First-principles data

As measured, KNaTe (Pnma) has a volume of 33.78 Å³/atom (diffraction).
Q: What does PBEsol give for KNaTe (No. 129)?
A: The volume is 33.9 Å³/atom.

Experimentally, AlN (P63mc) at ambient pressure has a density of 3.3 g/cm³ (ceramic, AlN > 97%). Experimentally, AlN (wurtzite, P63mc) at ambient pressure has a = 3.112 Å (300 K).
Q: What does PBEsol give for w-AlN (at p = 2 GPa)?
A: The lattice constant a is 3.103 Å, the lattice constant c is 4.964 Å, the density is 3.288 g/cm³, the mean distance to the nearest neighbour is 1.885 Å, the shortest distance from N to its first shell of neighbours is 1.885 Å and the longest distance from N to its first shell of neighbours is 1.897 Å.

Q: What does PBEsol with the coupling to phonons give for PtThSe (P4/nmm)?
A: The Sommerfeld coefficient γ is 3.79 mJ/(mol K²).

Experiment gives unstrained SrGaSnH (P3m1) a volume of 22.59 Å³/atom (diffraction).
Q: What does MACE-MPA-0 (machine-learned potential) give for SrGaSnH (No. 156) ((0001) biaxial strain, ε = +0.8%)?
A: The volume is 22.1 Å³/atom.